According to DFT-HSE06, Na2CdSiSe4 [I-42m] has a strong optical absorption onset E_onset at 10 μm⁻¹ of 3.624 eV, a reflectance at 589 nm of 14.85 %, a refractive index at a wavelength of 589 nm of 2.254, a k at 589 nm of 0.000, a refractive index at a wavelength of 193 nm of 2.123 and a k at 193 nm of 0.993.

At the PBEsol+D3(BJ) level, CsKBe2Br6 [Cm] (-0.75% biaxial strain in the (100) plane) shows a computed energy gap of 4.52 eV.

According to DFT-r2SCAN, ErNiC2 [Amm2] has a D(EF) of 0.24 per eV per atom.

At the DFT-r2SCAN level, V4Si2CN [P-3m1] shows a spectral width of the hyperbolic regime of 0.00 eV and an interband ε2 averaged over 800–2500 nm of 43.

At the B3LYP level, hexagonal La2O2S [P-3m1] shows an E_f of -3.49 eV atom⁻¹. In the lab, it shows a formation enthalpy of -1724 kJ/mol (powder, average of compiled experimental values).

According to SOGGA, ordered HfSe1.5Te0.5 [P3m1] (-2.25% uniaxial strain along [1-100], other dimensions held) has an electronic density of states near the Fermi level (within about 0.2 eV) of 0.197 states/eV per atom.

At the DFT-r2SCAN level, Au2PtIn [I-4m2] shows an intensity reflection coefficient at 450 nm of 51 %, an intensity reflection coefficient at 550 nm of 51 %, an intensity reflection coefficient at 633 nm of 50 % and an intensity reflection coefficient at 650 nm of 51 %.

At the r²SCAN+rVV10 level, FrAuS2 [Cmcm] shows a VB1–VB2 splitting of 0.02 eV.

At the PET-OMat-S (machine-learned potential) level, rock-salt AgCl shows an atomic volume of 22.0 Å³/atom. As measured, it has a volume of 21.33 Å³/atom (diffraction).

According to DFT-PBEsol, ScGa5N6 [P3m1] (remark: doubtful: two programs disagree under PBEsol) has a κL along the c axis at room temperature of 50.24 W m-1 K-1.

At the DFT-HSE06 level, MnGe3O8 [Cmmm] shows an atomic volume of 9.2 Å³/atom.

According to DFT-r2SCAN, Y8Zn2Ga [C2/m] has a D(EF) of 0.73 per eV per atom.

According to DFT-PBEsol, Pt4NiCu5 [P4/mmm] has an E_f of -0.07 eV atom⁻¹.

At the DFT-r2SCAN level, Nb3VC2P2 [P3m1] (remark: metallic, and in good metals electrons carry most of the heat) shows a bulk-to-shear modulus ratio of 1.56, a longitudinal sound velocity vL of 8.06 km/s, a transverse speed of sound of 4.74 km/s, an average speed of sound of 5.25 km/s, a θD of 665 K and a minimal lattice thermal conductivity (k_min) of 1.8 W m-1 K-1.

According to DFT-r2SCAN, Ba3Pt3In [C2/m] has a barium 5d density of states at the Fermi energy per eV per barium atom of 0.43, a platinum 5d density of states at the Fermi energy per eV per platinum atom of 0.16, an indium 5s density of states at the Fermi energy per eV per indium atom of 0.059 and an indium 5p density of states at the Fermi energy per eV per indium atom of 0.63.

At the DFT-r2SCAN level, Hf3Ti2In [Cmmm] shows a principal EFG component Vzz at the Ti site of 0.54 ×10²¹ V/m², a (Vxx − Vyy)/Vzz at the Ti site of 0.70, a size of the Ti NMR quadrupolar coupling CQ of 3.23 MHz, a position of the highest-frequency peak in the titanium NQR spectrum of 0.656 MHz, a principal EFG component Vzz at the In site of 2.63 ×10²¹ V/m² and a (Vxx − Vyy)/Vzz at the In site of 0.48.